DFT results

crystal	symmetry	functional	result	experiment
MgTi8O16	P1	HSE06 hybrid DFT	magnitude of the largest Ti magnetic moment within atomic spheres 0.62 Bohr magnetons	-
Ag(HF2)2	Fddd	HSE06 hybrid DFT	magnitude of the largest Ag magnetic moment within atomic spheres 0.64 Bohr magnetons	-
In2Pa2S5	Cmce	HSE06 hybrid DFT	magnitude of the largest Pa magnetic moment within atomic spheres 0.84 Bohr magnetons	-
MnFe3O5	Cmcm	HSE06 hybrid DFT	magnitude of the largest Mn magnetic moment within atomic spheres 4.16 Bohr magnetons; magnitude of the largest Fe magnetic moment within atomic spheres 3.96 Bohr magnetons; magnitude of the largest O magnetic moment within atomic spheres 0.24 Bohr magnetons	-
RbCdCo2Br8	R-3	HSE06 hybrid DFT	magnitude of the largest Co magnetic moment within atomic spheres 2.68 Bohr magnetons; magnitude of the largest Br magnetic moment within atomic spheres 0.20 Bohr magnetons	-
CuMn5Br12	C2/m	HSE06 hybrid DFT	magnitude of the largest Mn magnetic moment within atomic spheres 4.55 Bohr magnetons; magnitude of the largest Cu magnetic moment within atomic spheres 0.61 Bohr magnetons; magnitude of the largest Br magnetic moment within atomic spheres 0.12 Bohr magnetons	-
KMnCmWO6	P21	HSE06 hybrid DFT	max abs(mCm) within atomic spheres 6.48 Bohr magnetons; magnitude of the largest Mn magnetic moment within atomic spheres 4.18 Bohr magnetons	-
KCoTeO6	P312	HSE06 hybrid DFT	magnitude of the largest Co magnetic moment within atomic spheres 1.70 Bohr magnetons	-
MgV4Sb2(PO4)6	C2	HSE06 hybrid DFT	magnitude of the largest V magnetic moment within atomic spheres 2.23 Bohr magnetons	-
ZnMnO2	Pna2_1	HSE06 hybrid DFT	magnitude of the largest Mn magnetic moment within atomic spheres 4.05 Bohr magnetons	-
8H-BaMnO3	P63/mmc	HSE06 hybrid DFT	magnitude of the largest Mn magnetic moment within atomic spheres 2.62 Bohr magnetons	BaMnO3 (P63cm): ordered moment 1.31 μB (for Mn, at 1.7 K, by neutron diffraction, on a powder)
Ca2YMoO6	P2_1/c	HSE06 hybrid DFT	magnitude of the largest Mo magnetic moment within atomic spheres 0.52 Bohr magnetons	-
MgFeSi2O6	C2/c	HSE06 hybrid DFT	magnitude of the largest Fe magnetic moment within atomic spheres 3.47 Bohr magnetons	-
ZnMnF4	C2/c	HSE06 hybrid DFT	magnitude of the largest Mn magnetic moment within atomic spheres 4.27 Bohr magnetons	-
Yb4O4Se3	C2/m	HSE06 hybrid DFT	magnitude of the largest Yb magnetic moment within atomic spheres 0.98 Bohr magnetons	-
CsAgIrF6	C2	HSE06 hybrid DFT	magnitude of the largest Ir magnetic moment within atomic spheres 0.54 Bohr magnetons	-
InCr(BF4)2	C2/m	HSE06 hybrid DFT	magnitude of the largest Cr magnetic moment within atomic spheres 3.65 Bohr magnetons	-
K3TiF8	Cmcm	HSE06 hybrid DFT	magnitude of the largest F magnetic moment within atomic spheres 0.48 Bohr magnetons	-
MgNi4O5(O2)2	P2/c	HSE06 hybrid DFT	magnitude of the largest Ni magnetic moment within atomic spheres 1.66 Bohr magnetons; magnitude of the largest O magnetic moment within atomic spheres 0.40 Bohr magnetons	-
TiCl3	P3_1	HSE06 hybrid DFT	magnitude of the largest Ti magnetic moment within atomic spheres 0.81 Bohr magnetons	-
Ag2CrCl6	P-1	HSE06 hybrid DFT	magnitude of the largest Cr magnetic moment within atomic spheres 2.75 Bohr magnetons; magnitude of the largest Ag magnetic moment within atomic spheres 0.20 Bohr magnetons; magnitude of the largest Cl magnetic moment within atomic spheres 0.11 Bohr magnetons	-
NiB2O4	I-42d	HSE06 hybrid DFT	magnitude of the largest Ni magnetic moment within atomic spheres 1.71 Bohr magnetons	-
NaMn2AsO6	R3	HSE06 hybrid DFT	magnitude of the largest Mn magnetic moment within atomic spheres 4.17 Bohr magnetons	-
SrMgNi(PO4)2	P-1	HSE06 hybrid DFT	magnitude of the largest Ni magnetic moment within atomic spheres 1.71 Bohr magnetons	-